DFT results

When La6Cu6O17 in C2/m is calculated with r²SCAN, the elastic constant C11 is 190 GPa, the elastic constant C12 is 89.3 GPa, the elastic constant C13 is 83.9 GPa, the elastic constant C22 is 231 GPa, the elastic constant C23 is 89.7 GPa and the elastic constant C33 is 201 GPa.
We ran vdW-DF on Au2MgCa in P4/mmm, tetragonal (sheared by +2.4% between the [100] and [001] axes) and found that its minimum optical phonon frequency ω_min at the Γ point (imaginary modes negative) is 57.83 cm⁻¹.
When Pd2Ba2Si3Ge3 in C2, monoclinic is calculated with PBEsol, the mean atomic volume is 20.1 Å^3/atom.
When SnTaSc in P4/nmm, tetragonal is calculated with r²SCAN, the ħω_p is 3.21 eV, the RMS Fermi velocity is 3.70 ×10⁵ m/s, the product of resistivity and mean free path is 19.3 ×10⁻¹⁶ Ω m², the plasma frequency along the direction where it is lowest is 2.27 eV, the largest principal value of ωp is 3.59 eV and the resistivity × MFP along the best axis is 16.2 ×10⁻¹⁶ Ω m².
When TaOI2Br in C2/m, monoclinic is calculated with r²SCAN+rVV10 shifted to the HSE06 gap, the refractive index for 589 nm light polarised parallel to the b-axis is 2.61, the n at 589 nm along the indicatrix axis 12° from the crystallographic c axis is 2.74 and the index of refraction at 21° to the a-axis for a wavelength of 589 nm is 3.17.
When Pt5PdZr2 in Pbam, orthorhombic is calculated with r²SCAN, the 4d-projected electron count per Zr site in the occupied bands is 2.9, the EF-referenced center of mass of the occupied Zr 4d partial DOS is -4.58 eV, the 4d-projected electron count per Pd site in the occupied bands is 9.2, the EF-referenced center of mass of the occupied Pd 4d partial DOS is -4.19 eV, the 5d-projected electron count per Pt site in the occupied bands is 9.0 and the EF-referenced center of mass of the occupied Pt 5d partial DOS is -4.47 eV.
We ran r²SCAN on GdAsO3 in P2_1/c, monoclinic and found that its computed smallest direct gap is 3.16 eV.
We ran r²SCAN+rVV10 on YbTl2LiCl6 in P2_1/c, monoclinic and found that its energy above hull (E_hull) is 0.0 meV/atom, its cohesion energy is 3.55 eV per atom, its mass density is 5.19 g/cm3 and its ΔEf with SOC is -1.882 eV per atom.
When Ca2Ni3P4 in P-4m2 is calculated with r²SCAN, the average interband contribution to Im(ε) in the 800–2500 nm range is 22.
We ran BEEF-vdW on C54 titanium disilicide and found that its bulk modulus B0 is 147 GPa. Measurements on TiSi2 (Fddd) find a bulk modulus of 148.9 GPa (single crystal, Hill average of Nakamura's measured elastic constants).
When a neutral nitrogen vacancy defect (Vac(N)) in Ti2BN in Cmcm, orthorhombic is calculated with r²SCAN, the vacancy-induced change in total magnetic moment is 0.00 μB.
We ran r²SCAN+rVV10 on C2HCuN4O2 in P212121 and found that its energy above hull (E_hull) is 504 meV/atom, its cohesion energy is 4.68 eV per atom and its mass density is 2.56 g/cm3.